Q: What does PBEsol+D3(BJ) give for Ca₃Al₂P₄ in C2/c?
A: The calculated direct band gap is 1.174 eV.

Q: What does HLE16 give for C₂₀H₈Cl₄N₂ in P2₁/c?
A: The calculated direct band gap is 0.676 eV.

Q: What does hybrid DFT (HSE06) give for Lu₂O₃(0001) in R3̄c (9.8 Å thick layer)?
A: The calculated direct band gap is 3.356 eV.
As measured, bulk Lu2O3 (cubic, Ia-3) has a band gap of 5.8 eV.

Task: estimate the hybrid DFT (HSE06) result for AlN in Fm3̄m ((110) biaxial strain, ε = -3%).
Answer: calculated direct band gap 7.740 eV
In the lab, AlN (F-43m) shows a smallest direct gap of 5.93 eV (film, spectroscopic ellipsometry).

Q: What does WC give for Mg₂PbS₃(112̄0) in P3̄m1 (7.6 Å thick layer)?
A: The calculated direct band gap is 1.638 eV.

Task: estimate the hybrid DFT (HSE06) result for MgHg₄Se₅ in R3m (fixed MgCd₄Se₅ cell).
Answer: calculated direct band gap 0.282 eV

Q: What does GW (G0W0@r2SCAN) give for chalcopyrite AgInTe₂?
A: The calculated direct band gap is 0.902 eV.
Experimentally, it has a smallest direct gap of 1.12 eV (300 K, absorption).

Q: What does M05-2X give for MgCd₇SSe₇ in P3m1?
A: The calculated direct band gap is 4.027 eV.